[PET-OMat-S (machine-learned potential)] Ni4SeTe3 (space group R3m): energy of formation = -0.11 eV per atom
[GGA-PBEsol] IrGe (space group Pnma, orthorhombic): energy of formation = -0.33 eV per atom [lab value: formation enthalpy -0.343 eV per atom (by direct synthesis calorimetry)]
[r²SCAN] K3AuPb4 (space group Pmmn): energy of formation = -0.36 eV per atom
[r²SCAN] Pt3ZrSi2 (space group C2/m, monoclinic): energy of formation = -0.93 eV per atom